r2SCAN+D4 gives monoclinic Bi1 Cl3 (P21/c) a net spin moment of 0.00 μB/atom. DFT-HSE06 predicts that tetragonal B2 Cr1 O6 (I41) has a computed energy band gap of 4.14 eV. PET-OMat-S (machine-learned potential) gives cubic Cu1 W3 (Pm-3m) a ΔHf of 0.29 eV/atom. DFT-PBEsol predicts that rhombohedral GaF3 (in the AlF3 lattice) has a mean distance to the closest neighbouring atom of 1.889 angstrom and a mean distance between the gallium site and the 6 closest atoms of 1.889 angstrom. PBEsol+D3(BJ) gives ZnCdTe2 (P-4m2) a computed energy band gap of 0.99 eV. DFT-r2SCAN predicts that monoclinic Cs3 F6 Ga1 (C2/m) has a mass per unit volume of 4.68 g/cm^3 and a cohesion energy of 4.06 eV/atom. DFT-r2SCAN predicts that KLiZnS2 (I-4m2) has a me* of 0.30 m0. DFT-r2SCAN predicts that tetragonal Al1 Ir1 Mg2 Pt2 (P4mm) has a mass per unit volume of 12.29 g/cm^3, a ΔE vs. competing phases of 26 meV atom⁻¹, a cohesion energy of 5.18 eV/atom and a DOS at the Fermi level of 0.18 per eV per atom. r2SCAN+rVV10 predicts that hexagonal Mo1 S2 Se2 W1 (P-6m2) has a mass per unit volume of 7.19 g/cm^3, a ΔE vs. competing phases of 13 meV atom⁻¹ and a cohesion energy of 5.15 eV/atom. DFT-r2SCAN gives orthorhombic Cu2 Rb1 S4 Ta1 (Pma2) a mass per unit volume of 4.05 g/cm^3, a ΔE vs. competing phases of 13 meV atom⁻¹ and a cohesion energy of 4.55 eV/atom. DFT-r2SCAN gives hexagonal Li1 Se2 V1 (P63/mmc) a mass per unit volume of 5.01 g/cm^3 and a cohesion energy of 3.94 eV/atom. In the lab, MnGeO3 (R-3) shows an ordered moment of 4.6 μB (for Mn, at 4.2 K, by neutron diffraction, on a powder). r2SCAN+U gives ilmenite-type MnGeO3 (R-3) a largest atom-resolved magnetic moment of 4.16 Bohr magnetons, a saturation magnetisation μ_0M_s of 0.00 T and an energy gain of the FM state over the most stable alternative spin configuration of -41 meV per magnetic atom.